- NaMg$_{2}$AlF$_{8}$ in Cmmm: DFT (r2SCAN) formation energy from the elements -3.7 eV/atom
- Ni$_{2}$PtIn in I4/mmm: DFT (r2SCAN) absorptive part of the interband relative permittivity at 3 eV 11, absorptive part of the interband relative permittivity at 5 eV 6.6
- Li$_{4}$BiTa$_{2}$SbO$_{12}$ in Pc: r²SCAN+rVV10 formation energy from the elements -2.3 eV/atom
- USeS in Pnma: DFT (r2SCAN) V$_{zz}$ at the Se nucleus -6.00 ×10²¹ V/m², Se-site field-gradient asymmetry parameter 0.26, V$_{zz}$ at the S nucleus 1.08 ×10²¹ V/m², S-site field-gradient asymmetry parameter 0.09, magnitude of the S quadrupole coupling constant 1.81 MHz, highest NQR transition frequency for S 0.907 MHz
- potassium hydrogen cyanamide (CHKN$_{2}$) in P2$_{1}$2$_{1}$2$_{1}$: r²SCAN+rVV10 mean Bader basin volume V$_{Bader}$ of K 19.7 Å³, mean Bader basin volume V$_{Bader}$ of C 7.4 Å³, mean Bader basin volume V$_{Bader}$ of N 19.7 Å³, mean Bader basin volume V$_{Bader}$ of H 3.0 Å³
- CsAsF4 in P21: DFT (r2SCAN) single-crystal elastic constant C44 2.7 GPa, single-crystal elastic constant C55 5.9 GPa, single-crystal elastic constant C66 9.4 GPa, single-crystal elastic constant C15 2.3 GPa, single-crystal elastic constant C25 -0.1 GPa, single-crystal elastic constant C35 5.5 GPa
- Pt3Si2 in Cmcm: DFT (r2SCAN) mean Bader charge on platinum atoms -0.79 e, mean Bader charge on silicon atoms 1.18 e
- bismuth niobate (BiNbO$_{4}$) in I4$_{1}$/a: DFT-LDA (remark: doubtful: it includes the strain energy of another functional's geometry) formation energy from the elements -2.5 eV/atom
- zinc germanium nitride (ZnGeN$_{2}$) in R$\bar{3}$m, ε$_{biax}$ = +1% in the (10$\bar{1}$0) plane: DFT (PBEsol) volume per atom 10 Å³ per atom [experiment: unstrained ZnGeN2 (Pna21): volume 11.40 Å³/atom (diffraction)]
- ZrTi$_{2}$VGe$_{2}$ in P4mm: DFT (PBEsol) volume per atom 16 Å³ per atom
- In$_{2}$Ga$_{2}$Sn$_{3}$ in P$\bar{1}$: DFT (PBEsol) mean density of states in a window of roughly ±0.2 eV centred on E$_{F}$ 0.452 states/eV per atom
- AgCuFe$_{2}$O$_{4}$ in P$\bar{6}$m2: SCAN+rVV10 magnetic moment 0.8 μ_B/atom
- Ca$_{3}$Ge$_{4}$ in P6$_{3}$/m, point defect Ga$_{\mathrm{Ge}}$, site multiplicity 6, Wyckoff letter h, frac. coords 0.37 0.06 0.25: r²SCAN with HSE06 band edges zero-phonon energy for electron capture at a centre of charge 0 0.37 eV, relaxation energy for electron capture in charge state 0 0.08 eV, PL peak position for radiative electron capture by the 0 charge state 0.29 eV, FWHM at 300 K of the luminescence from electron capture by a centre of charge 0 0.15 eV
- CuHgTeCl in Pbam: r²SCAN+rVV10 volume per atom 26 Å³ per atom
- CaPtO3 in Cmcm, at 300 K: DFT (r2SCAN) force from third-order IFCs as % of that from second-order IFCs at classical thermal displacements 14, four-phonon scattering as a percentage of all scattering of heat-carrying phonons 5, coherences' conductivity κ$_{C}$ as a percentage of total lattice thermal conductivity 1
- MoMnFeZn in F-43m, -3% biaxial strain in the (001) plane: PBEsol+DMFT largest local d moment surviving at long times in the paramagnet 0.899 Bohr magnetons, maximum equal-time d-shell moment 2.133 Bohr magnetons, quasiparticle mass enhancement 1.756
- PdBe$_{5}$ in F$\bar{4}$3m: DFT (r2SCAN) volume per atom 9 Å³ per atom
- BaNb$_{4}$O$_{11}$ in P6$_{3}$22: DFT (r2SCAN) calculated electronic band gap 3.2 eV
- magnesium bromide chloride (MgBrCl) in P2$_{1}$/m: r²SCAN+rVV10 shifted to the HSE06 gap lowest photon energy with direct absorption coefficient α$_{dir}$ ≥ 1 μm⁻¹ 6.04 eV, calculated onset–gap separation (E$_{onset}$ − E$_{gap}$) 0.08 eV, lowest photon energy with direct absorption coefficient α$_{dir}$ ≥ 10 μm⁻¹ 7.08 eV, direct contribution to the absorption coefficient at 589 nm 0.00 per μm, theoretical maximum power conversion efficiency of a 0.5 μm thick solar cell from direct absorption 0.0 %
- HfCuGa in P6$_{3}$/mmc: MS2 ρ 11.03 g/cm3, density of states at the Fermi energy 0.71 per eV per atom
- SrAu$_{2}$SnSe$_{4}$ in I222, point defect H$_{\mathrm{i}}$: hybrid DFT (HSE06) transition level ε(1+/1-) measured from the VBM 0.43 eV, transition level ε(1+/1-) measured down from the CBM 0.88 eV
- Sr$_{2}$CaAsN in P4/mmm: r²SCAN+rVV10 shifted to the HSE06 gap calculated onset–gap separation (E$_{onset}$ − E$_{gap}$) 0.06 eV, lowest photon energy with direct absorption coefficient α$_{dir}$ ≥ 10 μm⁻¹ 2.33 eV, direct contribution to the absorption coefficient at 589 nm 4.4 per μm, theoretical maximum power conversion efficiency of a 0.5 μm thick solar cell from direct absorption 27.3 %
- Ca2AgZn4Ge3 in P-4m2: DFT (r2SCAN) V$_{zz}$ at the Ca nucleus -1.20 ×10²¹ V/m², Ca-site field-gradient asymmetry parameter 0.79, magnitude of the Ca quadrupole coupling constant 1.18 MHz, highest NQR transition frequency for Ca 0.236 MHz, V$_{zz}$ at the Ag nucleus -3.97 ×10²¹ V/m², Ag-site field-gradient asymmetry parameter 0.00
- monoclinic Cs3Sr2US6 in C2/m, monoclinic: r²SCAN+rVV10 site-projected magnetic moment of U 1.21 Bohr magnetons